First-principles data

AuTl2 (I4/mcm); r2SCAN; volume: 26 Å³/atom; vs experimental value: volume 24.60 Å³/atom (diffraction)
Al2CO (P-6m2); PBEsol; volume: 11 Å³/atom
Ba2H4P2O6(HPO3) (P1); r2SCAN; computed band gap: 6.1 eV
Mg2Ni2H3 (R-3m); r2SCAN; formation energy: -0.2 eV/atom
Mn2Hg15O3 (C2/m); r2SCAN; formation energy: -0.5 eV/atom
CuNiF6 (P21/c); r²SCAN+U; volume: 11 Å³/atom
Cs2Sn2S5 (C2); HSE06; computed band gap: 2.9 eV
In2AlSb3 (P3m1); PBEsol; lattice constant a: 4.527 Å; lattice constant c: 11.08 Å; density: 5.251 g/cm³; mean distance to the nearest neighbour: 2.742 Å
Ba2Mg4Bi3As (Cm); PET-OMAD-S (machine-learned potential); shear modulus (Hill average): 21.62 GPa; Young's modulus (Hill average): 53.93 GPa; highest zone-centre vibration of the computed cell: 250.8 cm⁻¹; energy of mixing from BaMg2Bi2 and BaMg2As2 in the P-3m1 structure: 17.73 meV/atom; Poisson's ratio (Hill average): 0.247; longitudinal speed of sound in a polycrystal: 3.379 km/s
orthorhombic LiMnO2; r²SCAN+U+rVV10; density: 4.28 g/cm³; energy above competing phases: 7 meV/atom; vs experimental value: density 4.2 g/cm³ (orthorhombic)
BaS2 (C2/c); r2SCAN; volume: 30 Å³/atom; vs experimental value: volume 29.04 Å³/atom (diffraction)
CoAlSb2Se6 (Pmc21); r²SCAN+rVV10; net magnetic moment: 0.0 μB/atom
CsAuO (I4/mmm); r2SCAN; formation energy: -0.9 eV/atom
Ce3PbP (Pm-3m); PBE; net magnetic moment: 0.5 μB/atom
YAl2Si2 (P-3m1); LAK; computed band gap: 0.0 eV; vs experimental value: band gap 0 eV (CaAl2Si2 type, a metal, no gap)
KIr2P2 (I4/mmm); r2SCAN; phonon-limited resistivity at 300 K: 22 μΩ cm